Values from experiment

## Na3SrB5O10 (P-1, Z = 2, 250 K, diffraction)
Measured results
cell volume: 447.1 Å³, or 11.77 Å³ per atom

## UAl3 (cubic, Pm-3m, Z = 1)
Measured results
cell volume: 78.79 Å³, or 19.70 Å³ per atom

## Rb2Ni3S4 (Fmmm, 36 atoms per cell, powder XRD)
Measured results
cell volume: 796 Å³, or 22.11 Å³ per atom

## Al2Pb3F12 (P21/c, 68 atoms per cell, 293 K, diffraction)
Measured results
cell volume: 915.7 Å³, or 13.47 Å³ per atom

## Y2Ni7 (Gd2Co7 type, R-3m, hexagonal axes, 54 atoms per cell)
Measured results
cell volume: 768.3 Å³, or 14.23 Å³ per atom

## NaFe3H6S2O14 (R-3m, hexagonal axes, Z = 3, diffraction)
Measured results
cell volume: 768.7 Å³, or 9.85 Å³ per atom

## LuInCu4 (F-43m, 24 atoms per cell, polycrystal, X-ray diffraction)
Measured results
cell volume: 365.4 Å³, or 15.22 Å³ per atom

## GeO2 (quartz type, P3121, Z = 3)
Measured results
cell volume: 120.9 Å³, or 13.44 Å³ per atom

## PrTl (CsCl type, Pm-3m, 2 atoms per cell, 298 K)
Measured results
cell volume: 57.92 Å³, or 28.96 Å³ per atom

## LiTe3 (P-3c1, Z = 12, diffraction)
Measured results
cell volume: 1404 Å³, or 29.25 Å³ per atom

## H2AuC3SNCl3 (C2/c, 88 atoms per cell, 100 K, diffraction)
Measured results
cell volume: 1590 Å³, or 18.07 Å³ per atom

## NbGa3 (I4/mmm, 8 atoms per cell, 293 K, diffraction)
Measured results
cell volume: 125.2 Å³, or 15.65 Å³ per atom